Simulation summary

Experiment gives MgSO4 (Pnma) a volume of 11.30 Å³/atom (4 K, diffraction). According to hybrid DFT (HSE06), MgSO4 (I-4) has a V/N of 17.6 Å3/atom.